Simulation summary

Q: What does HSE give for NbCoGa2 in P4/mmm?
A: The cell volume per atom is 14.2 Å^3/atom.

Q: What does vdW-DF-cx give for Sc₂Zn in No. 63?
A: The cell volume per atom is 19.7 Å^3/atom.

Q: What does r2SCAN+rVV10 give for C20H20N4 in P-1?
A: The cell volume per atom is 9.1 Å^3/atom.
In experiments on it, the volume is 9.44 Å³/atom (123 K, diffraction).

Q: What does DFT-LDA give for GaAl₅Sb₆ in No. 21?
A: The cell volume per atom is 28.3 Å^3/atom.

Q: What does r2SCAN+rVV10 give for Sr₄RhAg₃ in No. 166?
A: The cell volume per atom is 27.1 Å^3/atom.

Q: What does r²SCAN give for Al₂BP₃ in No. 44 (biaxial ε_∥ = +0.75%, (001) plane)?
A: The cell volume per atom is 17.4 Å^3/atom.

Task: estimate the optB88-vdW result for magnesium telluride (MgTe) in No. 225.
Answer: cell volume per atom 27.2 Å^3/atom
When MgTe (P63mc) is measured, the volume is 32.42 Å³/atom (diffraction).

Task: estimate the r2SCAN+rVV10 result for CdNpO₂(TeO₃)₂ in No. 12.
Answer: cell volume per atom 15.1 Å^3/atom

Q: What does r²SCAN give for La₃IrAg in No. 62?
A: The cell volume per atom is 29.7 Å^3/atom.

Task: estimate the r2SCAN+rVV10 result for C₉H₄Cl₃IO in No. 2.
Answer: cell volume per atom 14.7 Å^3/atom
In the lab, it shows a volume of 15.76 Å³/atom (296 K, diffraction).

Task: estimate the r2SCAN+rVV10 result for AgSi₂As₃ in No. 9 (NM calculation).
Answer: cell volume per atom 22.0 Å^3/atom

Task: estimate the r²SCAN result for SrMgAu₂ in No. 62.
Answer: cell volume per atom 24.6 Å^3/atom

Task: estimate the r2SCAN-L result for Sr2BaAl in P4mm.
Answer: cell volume per atom 44.6 Å^3/atom

Q: What does vdW-DF-cx give for LiTaN₂ in No. 122?
A: The cell volume per atom is 13.2 Å^3/atom.

Q: What does r2SCAN+U give for SrTiF5 in C2/c?
A: The cell volume per atom is 13.3 Å^3/atom.

Task: estimate the vdW-DF2 result for LaAu₂Pt₃ in No. 65.
Answer: cell volume per atom 22.4 Å^3/atom

Task: estimate the r²SCAN result for Ca₂NbO₄ in No. 139.
Answer: cell volume per atom 13.5 Å^3/atom

Task: estimate the r²SCAN result for SrNdAlGeO6 in P21/m.
Answer: cell volume per atom 10.8 Å^3/atom

Q: What does r²SCAN give for CsPb(HF₂)₃ in No. 148?
A: The cell volume per atom is 15.5 Å^3/atom.

Q: What does GFN1-xTB (tight binding) give for cobalt disilicide (CoSi₂) in No. 64?
A: The cell volume per atom is 13.3 Å^3/atom.
Experiment gives CoSi2 (Fm-3m) a volume of 12.87 Å³/atom (diffraction).

Q: What does r²SCAN give for Ti₅CuAl₄ in No. 83 (NM calculation)?
A: The cell volume per atom is 15.6 Å^3/atom.

Task: estimate the r2SCAN+rVV10 result for NH4In4IBr4 in P-4.
Answer: cell volume per atom 23.0 Å^3/atom

Task: estimate the r2SCAN+D3(BJ) result for AlInSi₂S₆ in No. 8 (+2.4% uniaxial deformation along [100]).
Answer: cell volume per atom 21.0 Å^3/atom

Q: What does r2SCAN+SOC give for In5AlAs2Sb4 in P3m1?
A: The cell volume per atom is 31.9 Å^3/atom.